composition & method & unit cell volume \\
\hline
Rb3Ge2Br7 (P21/c, Z = 4, diffraction) & experiment & 1669 Å³, or 34.77 Å³ per atom \\
LiMnP (LiMnP type, P4/nmm, 6 atoms per cell) & experiment & 101.8 Å³, or 16.96 Å³ per atom \\
C7H10O4S2 (Cc, Z = 4, 298 K, diffraction) & experiment & 981.6 Å³, or 10.67 Å³ per atom \\
Ni20Sn3B6 (Fm-3m, 116 atoms per cell, diffraction) & experiment & 1190 Å³, or 10.26 Å³ per atom \\
PrPdSn (Pnma, Z = 4, powder XRD) & experiment & 279.1 Å³, or 23.26 Å³ per atom \\
MoSe2 (2H hexagonal, P63/mmc, Z = 2, single crystal, single-crystal XRD) & experiment & 121.4 Å³, or 20.24 Å³ per atom \\
PrNi2Sn2 (CeAl2Ga2 type, I4/mmm, Z = 2) & experiment & 198.7 Å³, or 19.87 Å³ per atom \\
EuTiO3 (perovskite, Pm-3m, 5 atoms per cell, cubic or pseudocubic cell) & experiment & 59.18 Å³, or 11.84 Å³ per atom \\
Ca3Al2(SiO4)3 (grossularite, Ia-3d, 160 atoms per cell) & experiment & 1664 Å³, or 10.40 Å³ per atom \\
Cu3PS4 (Pmn21, 16 atoms per cell, diffraction) & experiment & 296.6 Å³, or 18.54 Å³ per atom \\
C4H2O4Pb (P-1, 44 atoms per cell, 293 K, diffraction) & experiment & 485.2 Å³, or 11.03 Å³ per atom \\
CeAl4 (D1_3 type, body-centred tetragonal, I4/mmm, Z = 2, X-ray diffraction) & experiment & 193.6 Å³, or 19.36 Å³ per atom \\